* monoclinic Ag2In2Te3S (No. 5), antisite In on the Ag sublattice (InAg): r²SCAN+rVV10 with HSE06 band edges (remark: further charges may be stable) (2+/0) CTL above the VBM 0.84 eV, (2+/0) CTL below the CBM 0.22 eV
* tetragonal Ce2Pt4BeSi3 (No. 115): DFT (r2SCAN) electronic density of states at the Fermi level N(EF) 0.73 per eV per atom
* tetragonal CaRu4P3 (No. 123): DFT (r2SCAN) plasma energy ħω_p 4.33 eV, r.m.s. Fermi speed 3.98 ×10⁵ m/s, ρλ 11.6 ×10⁻¹⁶ Ω m², ωp,min 3.82 eV, maximum Drude plasma frequency 4.56 eV, ρλ along the most favorable axis 10.5 ×10⁻¹⁶ Ω m²
* rhombohedral ScAl3Ge3 (No. 148): DFT (r2SCAN) ε2^inter(0.5 eV) 4.1, ε2^inter(0.75 eV) 6.4, ε2^inter(1 eV) 12, ε2^inter(1.25 eV) 20, ε2^inter(1.5 eV) 19, ε2^inter(2 eV) 19
* monoclinic YbZrSi2O7 (No. 5): DFT (r2SCAN) energy above the convex hull 12 meV atom⁻¹, cohesive energy of the solid 6.67 eV atom⁻¹, density ρ 5.22 g/cc, DFT+SOC formation energy -3.310 eV atom⁻¹
* PaPdP2 (I4/mmm): DFT (r2SCAN) formation energy per atom -1.0 eV atom⁻¹
* monoclinic CuInSn (No. 12): DFT (r2SCAN) ε2^inter(3 eV) 9.3, ε2^inter(5 eV) 3.7
* hexagonal HfNiAl(0001) slab (No. 189), Ni2Al3-terminated, with Hf3Ni beneath: DFT (r2SCAN) work function 4.4 eV
* orthorhombic SrSnO3 (Pnma), Cl on O's site, site 4c at 0.49 0.25 0.57, in the growth that favours it most: r²SCAN with HSE06 band edges (remark: further charges may be stable) formation energy in the 0 charge state with the Fermi level at the valence band maximum 3.35 eV
* ScO (Fm-3m): DFT (r2SCAN) elastic tensor component C11 418 GPa, elastic tensor component C12 80.6 GPa, elastic tensor component C44 81.3 GPa
* hexagonal TiAgGa (No. 194): rSCAN formation energy per atom -0.2 eV atom⁻¹
* hexagonal YSc3 (No. 194): DFT (r2SCAN) density of states within about 0.2 eV of the Fermi energy 1.939 states/eV per atom
* orthorhombic BaAgP (No. 63): hybrid DFT (HSE06) cell volume per atom 26 Å³/atom [lab value: BaAgP (P63/mmc): volume = 25.76 Å³/atom (diffraction)]
* monoclinic Na6(PO4)2·H2O(001) slab (No. 15), O-terminated, with Na beneath: DFT (r2SCAN) theoretical band gap at the surface 4.63 eV
* orthorhombic Pd5Zn3 (No. 65): DFT (r2SCAN) 4d-projected local density of states at the Fermi level per eV per palladium atom 0.23, 3d-projected local density of states at the Fermi level per eV per zinc atom 0.008
* triclinic Ta2NbMo2S10 (No. 1), substitutional I impurity at the S site (IS) (site 5 of 10), 1 of 20 replaced: rev-vdW-DF2 density of states within about 0.4 eV of the Fermi energy 0.397 states/eV per atom
* tetragonal CS2 (No. 136): HISS (remark: doubtful) hole conductivity effective mass (directional harmonic mean) 1.101 m0
* Ba2LaTaO6 (C2/m), Mg on La's site: hybrid DFT (HSE06) (+/-) CTL above the VBM 1.01 eV, (+/-) CTL below the CBM 4.08 eV
* CaTaO2N (Pmc21), (110) surface, ending in O (out of Ca2ON) over Ta, ON, Ca2N (out of Ca2ON) and O: DFT (r2SCAN) surface energy 1.7 J/m²
* tetragonal Ti6RhGa (No. 123): DFT (r2SCAN) modulus of elasticity in shear 61 GPa, modulus of elasticity 158 GPa
* Rb2Tl2PtO6 (C2/m): DFT (r2SCAN) energy above the convex hull 0.0 meV atom⁻¹, cohesive energy of the solid 3.66 eV atom⁻¹, density ρ 7.71 g/cc, DFT+SOC formation energy -1.070 eV atom⁻¹
* rhombohedral Sr2Ag6Zn3 (No. 167): DFT (r2SCAN) L* 88, CIELAB a* -1, b* (CIELAB color) 1, chroma in the CIE L*a*b* colour space 1
* monoclinic Li24CrNb7O32 (No. 8): DFT (r2SCAN) density ρ 3.92 g/cc, signed distance to the hull of all other phases (positive above) 12 meV atom⁻¹, cohesive energy of the solid 5.33 eV atom⁻¹
* Ca2PdPt (Fm-3m): DFT (r2SCAN) modulus of elasticity in shear 26.4 GPa, modulus of elasticity 70.5 GPa, ν 0.34, density ρ 7.54 g/cc, bulk modulus 71.3 GPa, universal anisotropy index (5G_V/GR + KV/KR − 6) 0.51
* hexagonal ThRhAl (No. 189): DFT (r2SCAN) incompressibility 124 GPa
* antiperovskite Sr3SnO, valence-band holes: r²SCAN + spin-orbit coupling (remark: The undoped crystal's own electrons and holes change the coefficient by 10 μV/K or more up to 10¹⁹ per cm³ at 300 K, up to 10¹⁹ at 600 K and up to 10²⁰ at 900 K, and the second set's often at heavier doping and lower temperature too. Those values hang on the gap, and on giving electrons and holes the same relaxation time. r2SCAN usually makes a gap too narrow. HSE06 gives these bands no gap) thermoelectric power at 600 K and a carrier density of 1e+18 cm⁻³ 9 μV/K, thermoelectric power at 600 K and a carrier density of 1e+19 cm⁻³ 82 μV/K, thermoelectric power at 600 K and a carrier density of 1e+20 cm⁻³ 86 μV/K
* TlBaAsS4 (P21/m): r²SCAN+rVV10 Bader volume averaged over Tl sites 30.8 Å3, Bader volume averaged over Ba sites 26.3 Å3, Bader volume averaged over As sites 13.8 Å3, Bader volume averaged over S sites 30.4 Å3
* hexagonal Ti6AlGe (No. 187): DFT (r2SCAN) ρ × λ (worst axis) 29.2 ×10⁻¹⁶ Ω m²
* triclinic Cu6As4S9 (No. 1): DFT (r2SCAN) B/G ratio 2.21, speed of longitudinal sound waves 4.84 km/s, transverse sound velocity 2.57 km/s, average sound velocity 2.87 km/s, θD 320 K, lower limit of lattice thermal conductivity 0.78 W m-1 K-1
* tetragonal SrLa2S2F4 (No. 139), substitutional Cl impurity at the S site (ClS): r²SCAN with HSE06 band edges (remark: further charges may be stable) (+/0) CTL above the VBM 2.70 eV, (+/0) CTL below the CBM 0.04 eV
* cubic KCaCoH6 (No. 216): RPA@r²SCAN formation energy per atom -0.3 eV atom⁻¹
* LiF(100) covered by NiO(100): r²SCAN+rVV10 separation work 1.33 J/m², shortest interatomic distance across the interface 2.09 Å, interfacial dipole shift 0.549 eV